Simulation summary

Formula	Space group	Functional	Result	measured
YAcCl6	P-6, No. 174	hybrid DFT (HSE06)	theoretical least direct gap 5.86 eV	-
K2Pb2Se3	R3, No. 146	hybrid DFT (HSE06)	theoretical least direct gap 2.26 eV	-
sodium metaperiodate	P21212, No. 18	hybrid DFT (HSE06)	theoretical least direct gap 1.79 eV	-
Ba2PaPuO6	Fm-3m, No. 225	DFT (r2SCAN)	theoretical least direct gap 0.82 eV	-
Cs4Ni3O7	C2, No. 5	r2SCAN+U	theoretical least direct gap 1.14 eV	-
InGaO3	R-3, No. 148	hybrid DFT (HSE06)	theoretical least direct gap 3.62 eV; density 6.97 g/cm³; energy above competing phases 50 meV/atom	InGaO3 (β-Ga2O3 type, C2/m): band gap 3.3 eV (approximate)
HfSn2O6	P-31m, No. 162	r2SCANh	theoretical least direct gap 4.71 eV; density 7.88 g/cm³; energy above competing phases 98 meV/atom	-
Sc3IF8	I4mm	hybrid DFT (HSE06)	theoretical least direct gap 2.93 eV	-
MgCdSi2As4	P2221, No. 17	r2SCAN+rVV10	theoretical least direct gap 1.40 eV	-
KBi2CuS4	Cmc21	hybrid DFT (HSE06)	theoretical least direct gap 1.41 eV	-
Na2LiAlF6	Fm-3m, No. 225	r2SCAN0	theoretical least direct gap 10.62 eV; density 3.13 g/cm³; energy above competing phases 28 meV/atom	-
rock-salt SnTe	Fm-3m	DFT (r2SCAN)	theoretical least direct gap 0.13 eV	band gap 0.18 eV (NaCl type, at L)
CdZr(BO3)2	R-3	hybrid DFT (HSE06)	theoretical least direct gap 6.10 eV	-
Fe(OH)Cl	Pc, No. 7	r2SCAN+rVV10	theoretical least direct gap 1.15 eV	-
Ba2PbO3	P2, No. 3	hybrid DFT (HSE06)	theoretical least direct gap 2.76 eV	-
copper aluminium ditelluride	I-42d, No. 122	hybrid DFT (HSE06)	theoretical least direct gap 2.20 eV	band gap 2.18 eV (single crystal, 80 K, absorption edge from transmission and reflection)
TlInS2-III	P63/mmc	hybrid DFT (HSE06)	theoretical least direct gap 2.01 eV	TlInS2 (layered, C2/c): smallest direct gap 2.58 eV (10 K, absorption and reflection spectroscopy)
ScNbPt2Sn2	I-42d, No. 122	DFT (r2SCAN)	theoretical least direct gap 1.18 eV	-
AgCr2Te3I	Ima2, No. 46	DFT (r2SCAN)	theoretical least direct gap 0.53 eV	-
NaCuSe	P4/nmm, No. 129	r2SCANh	theoretical least direct gap 1.23 eV; density 4.90 g/cm³; energy above competing phases 12 meV/atom	-
CaBiSbO6	P312, No. 149	hybrid DFT (HSE06)	theoretical least direct gap 3.52 eV	-
B2SO6	Fdd2, No. 43	PBE0	theoretical least direct gap 9.68 eV; density 2.76 g/cm³	-
Rb3Co2H9	C2/m, No. 12	DFT (r2SCAN)	theoretical least direct gap 1.18 eV	-
Na4PdSe2S	C2/m	optB86b-vdW	theoretical least direct gap 0.92 eV	-
caesium lithium molybdate	Pc, No. 7	r2SCAN+U	theoretical least direct gap 5.06 eV	CsLiMoO4 (F-43m): optical gap 4.2 eV (single crystal, optical absorption edge)
cobaltic fluoride	I4/mcm, No. 140	hybrid DFT (HSE06)	theoretical least direct gap 4.08 eV; density 3.49 g/cm³	CoF3 (phase not stated): density 3.88 g/cm³ (hexagonal crystals)
Y2GeI2	R-3m	hybrid DFT (HSE06)	theoretical least direct gap 1.02 eV	-
vanadium(II) iodide	Pnnm, No. 58	hybrid DFT (HSE06)	theoretical least direct gap 3.12 eV	-
Zn4SbPI2	Pc	r2SCAN+rVV10	theoretical least direct gap 1.95 eV	-
CsRb2As	P63mc	hybrid DFT (HSE06)	theoretical least direct gap 0.69 eV	-
ThHf(CN2)N2	Cmcm, No. 63	hybrid DFT (HSE06)	theoretical least direct gap 2.85 eV	-
Ba2PdTiO6	Fm-3m	hybrid DFT (HSE06)	theoretical least direct gap 2.09 eV	-